Computed values

At the r²SCAN + SOC level, As2CdK2Rb2 (space group R-3m) shows a valence-band spin splitting of 0.00 meV, a k-linear spin-splitting coefficient of the valence band of 0.00 eV Å, a spin splitting of the conduction band of 0.00 meV and a spin-splitting parameter α of the conduction band of 0.00 eV Å.
At the r²SCAN+rVV10 with HSE06 band edges level, the O vacancy in α-zirconium phosphate (Zr(HPO4)2·H2O) (at (0.26, 0.73, 0.77), Wyckoff 4e, for the growth condition that minimizes the defect's E_f) (remark: further charges may be stable; The perfect crystal gains by a distortion that a defect or a carrier set off in another calculation, so it is probably unstable at 0 K, and these numbers are for the undistorted form) shows a formation energy (EF = Eg/2) of 1.67 eV.
At the r²SCAN+rVV10 level, the Ti5Te4(110)/TiC(100) interface shows a work of separation of 0.95 J m-2, a smallest cross-interface atomic separation of 2.10 Å and a work function of the film minus that of the substrate of -0.70 eV.
According to optB86b-vdW, Cu4RhZn (space group F-43m) has a density of states within about 0.2 eV of the Fermi energy of 0.476 states/eV per atom.
At the r²SCAN+rVV10 level, C4H5N3S (space group P-1) shows a shear modulus μ of 5.3 GPa, a Young's modulus of 14.2 GPa, a Poisson's ratio (μ) of 0.33, a crystal density of 1.57 g/cm³, an incompressibility K of 12.2 GPa and a universal anisotropy of 7.4.
At the r²SCAN+SOC level, AgMgSn (space group I4/mmm) (remark: doubtful: it includes the strain energy of another functional's geometry) shows an enthalpy of formation of -0.07 eV per atom.
At the r2SCAN level, Ga2Ni9Ti (space group P4/mmm) shows a real part of the dielectric constant at a wavelength of 633 nm of -14 and an imaginary part of the dielectric function at 633 nm of 29.
At the r2SCAN level, F3Fr2Tl (space group Cmcm) shows an electron effective mass along [001] of 0.28 m_e, an electron m* (∥ b) of 0.68 m_e and an effective electron mass in the a direction of 1.7 m_e.
At the r2SCAN level, Sc2Zn3In3 (space group Pmmm) shows a Sc-site Vzz of 0.07 ×10²¹ V/m², an asymmetry parameter of the electric field gradient at Sc of 0.13, a Sc quadrupolar coupling constant CQ (absolute value) of 0.360 MHz and a highest nuclear quadrupole resonance frequency of scandium of 0.077 MHz.
According to HSE06, ScSrZn4 (space group Pmmm) has a minimum optical phonon frequency ω_min at the Γ point (imaginary modes negative) of 81.67 1/cm.
According to r2SCAN, Ru2Ta3 (space group P4/mmm) has a bare plasma frequency ωpl of 4.12 eV, a root-mean-square Fermi velocity of 3.65 ×10⁵ m/s, a ρ·λ of 11.9 ×10⁻¹⁶ Ω m², an ωp,min of 2.70 eV, a highest plasma frequency ωp in any direction of 4.68 eV and a product of bulk resistivity and mean free path (ρ0λ) along the optimal axis of 9.26 ×10⁻¹⁶ Ω m².
According to r2SCAN, Li2ZnGe (space group F-43m) has a mean atomic volume of 14.2 Å^3/atom. As measured, it has a volume of 14.28 Å³/atom (diffraction).